Within DFT-r2SCAN, As1 Co1 Pd1 (P4/nmm, No. 129) is found to have a calculated band gap of 0.00 eV.
Within r²SCAN + SOC, 1T-VS2 (P-3m1, No. 164) is found to have a magnetic anisotropy constant of -0.31 MJ/m³, a magnetic anisotropy energy of -0.10 meV per magnetic atom and a spin magnetisation of 0.22 T.
Within DFT-HSE06, Bi2 O2 Te1 (I4/mmm, No. 139) (+1.6% biaxial strain in the (001) plane) is found to have a lowest optical phonon at the zone centre (negative if imaginary) of -36.91 cm⁻¹.
Within DFT-r2SCAN, TiNi4As2 (P42/mnm) is found to have a density of 8.10 g/cm³, an energy above competing phases of 42 meV/atom, a cohesive energy of 4.58 eV/atom and a states at Fermi level of 0.70 per eV per atom.
Bi2 O8 Ta1 V1 (P2/c, No. 13) (2 + 2 superlattice) was studied in DFT-r2SCAN, where its volume equals 15.1 Å³/atom.
Ge1 O5 Sr1 Ti1 (P2_1/c, No. 14) was studied in DFT-r2SCAN, where its bulk modulus equals 115 GPa.
Within DFT-r2SCAN, the (111) surface of Sr3Sn2O7 (Cmcm) (ending in O over 2 Sr, from the bulk band edges) is found to have a surface electron affinity of 1.71 eV.
Cu2 Mn1 Ni8 (C2/m, No. 12) was studied in DFT-r2SCAN, where its volume equals 10.9 Å³/atom.
Within r²SCAN shifted to the HSE06 gap, Ag1 Se2 Y1 (P2_12_12_1, No. 19) is found to have a refractive index at long wavelengths of 2.69, an electronic permittivity of 7.23, a refractive index at 589 nm of 2.97, a birefringence at long wavelengths of 0.097, a birefringence at 589 nm of 0.110 and an onset of direct absorption at 1 per μm of 2.69 eV.
Within DFT-r2SCAN, Al1 Cd3 Sc4 (P4/mmm, No. 123) is found to have an absorption of a small sphere in water (400 to 700 nm) of 20 μm²/μm³ and an absorption of a small sphere in water (700 to 1350 nm) of 5.0 μm²/μm³.
Within r²SCAN and HSE06, lammerite (Cu3(AsO4)2) (P2_1/c, No. 14) is found to have a highest polar longitudinal frequency of 882 cm-1.
Within HSE03, Sb1 Te1 U1 (P4/nmm, No. 129) is found to have a largest spin moment on one atom of 2.590 μB. In the lab, Sb1 Te1 U1 (P4/nmm) shows an ordered moment of 1.93 μB (tetragonal P4/nmm, single crystal, for U, magnetization).
RaLa2ZnO5 (I4/mcm) was studied in DFT-HSE06, where its calculated band gap equals 4.65 eV.
Within DFT-r2SCAN, B5 Ir3 Ta2 (Imm2, No. 44) is found to have a reflectance (450 nm) of 52 %, a reflectance (550 nm) of 53 %, a reflectance (633 nm) of 54 % and a reflectance (650 nm) of 54 %.
Within DFT-r2SCAN, As1 Co1 Sc4 (Pnma, No. 62) is found to have an electrons per atom (filled shells, Sc 3d) of 1.9, a band centre from the Fermi level (filled shells, Sc 3d) of -1.68 eV, an electrons per atom (filled shells, Co 3d) of 8.0, a band centre from the Fermi level (filled shells, Co 3d) of -1.75 eV, an electrons per atom (filled shells, As 4s) of 1.6 and a band centre from the Fermi level (filled shells, As 4s) of -11.49 eV.
Within r²SCAN+rVV10, (Al2O3)0.429(TiO2)0.571 glass (remark: a learned potential made the glass) is found to have a density of 3.54 g/cm³.
Within r²SCAN+rVV10 with HSE06 band edges, Zn vacancy in ZnIn2Se2S2 (P1) (in the growth that favours it most) (remark: further charges may be stable) is found to have a formation energy with Fermi level at valence band top (charge +4) of 2.39 eV, a formation energy with Fermi level at valence band top (charge +3) of 1.88 eV, a formation energy with Fermi level at valence band top (charge +2) of 1.63 eV, a formation energy with Fermi level at valence band top (charge +1) of 2.10 eV, a formation energy with Fermi level at valence band top (charge 0) of 1.92 eV and a formation energy with Fermi level at valence band top (charge -1) of 2.56 eV.
forsterite (Mg2SiO4) (at 600 K) was studied in DFT-r2SCAN, where its lattice thermal conductivity (a) equals 3.4 W/(m K), its lattice thermal conductivity (b) equals 6.0 W/(m K) and its lattice thermal conductivity (c) equals 7.0 W/(m K).
Within r²SCAN+rVV10, Nd2O2Te(102) covered by TiAl(110) is found to have a shortest distance across of 1.92 Å and an interface dipole of 1.81 eV.
Within optB88-vdW, AlB2-type ScB2 (P6/mmm) is found to have a volume of 10.0 Å³/atom. In experiments on ScB2 (P6/mmm), the volume is 10.08 Å³/atom (diffraction).
ZnCrTeO6 (P-31c) was studied in DFT-r2SCAN, where its rms displacement at 298 K (O, c) equals 0.077 Å and its rms displacement at 298 K (O, perpendicular to c) equals 0.074 Å.
As1 Bi1 Ca3 (Pmmn, No. 59) was studied in r²SCAN and r²SCAN+rVV10, where its electronic permittivity equals 9.16, its refractive index equals 3.03, its birefringence equals 0.097, its reflectance below the gap equals 0.253, its electronic polarisability equals 26.4 Å³ per formula unit and its highest polar longitudinal frequency equals 256 cm-1.
Within r²SCAN+rVV10, cubic LaAlO3(110) covered by Th3N4(01-15) is found to have a work of separation of 1.76 J/m², a shortest distance across of 1.99 Å and an interface dipole of -0.62 eV.
Within r²SCAN+rVV10, Cs1 I6 In2 Rb1 (R3, No. 146) is found to have an electrons per atom (filled shells, Cs 5p) of 6.0, a band centre from the valence band top (filled shells, Cs 5p) of -8.55 eV, an electrons per atom (filled shells, Rb 4p) of 6.0, a band centre from the valence band top (filled shells, Rb 4p) of -11.37 eV, an electrons per atom (filled shells, In 5s) of 1.5 and a band centre from the valence band top (filled shells, In 5s) of -4.39 eV.